Computed values

LuYF6 [P-6, No. 174]
functional: a calculation of Ce³⁺'s light (PBEsol ΔSCF and a learned potential's force constants)
width of each of Ce³⁺'s two emission bands at 300 K: 335 meV

Pd3Bi2 [P-6m2, No. 187]
functional: r2SCAN
bulk modulus: 107 GPa

LaMn2C2 [I4/mmm, No. 139]
functional: r2SCAN
density: 6.98 g/cm³
energy above competing phases: 62 meV/atom
cohesive energy: 5.31 eV/atom
states at Fermi level: 0.47 per eV per atom

Li2S [P63/mmc, No. 194]
functional: r2SCAN
density: 1.80 g/cm³
energy above competing phases: 139 meV/atom
cohesive energy: 3.41 eV/atom
measured: Li2S (Fm-3m): density 1.7 g/cm³, cohesive energy 3.59 eV per atom (heats of formation)

ZrWC [P3m1], on the lattice of TiWC
functional: PBEsol
resistivity times mean free path, ρλ (in the basal plane): 10.01 10⁻¹⁶ Ω m²
resistivity times mean free path, ρλ (along c): 13.30 10⁻¹⁶ Ω m²

ordered Ge0.25Si0.75 [P-4m2, No. 115]
functional: PET-OMAD-S (machine-learned potential)
volume: 20.6 Å³ per atom

LiTiVO4 [Imma, No. 74]
functional: r²SCAN+U
largest atomic moment: 1.47 μB
magnetisation: 0.00 T
lead of parallel spins over the best other order: -8 meV per magnetic atom

LiMgGe [F-43m, No. 216]
functional: r2SCAN
density: 2.79 g/cm³
cohesive energy: 2.60 eV/atom
states at Fermi level: 0.546 per eV per atom